The ionization potential is 1037 kJ/mol for radon (Rn), 787 kJ/mol for silicon (Si), 1086 kJ/mol for carbon (C) and 720 kJ/mol for rhodium (Rh).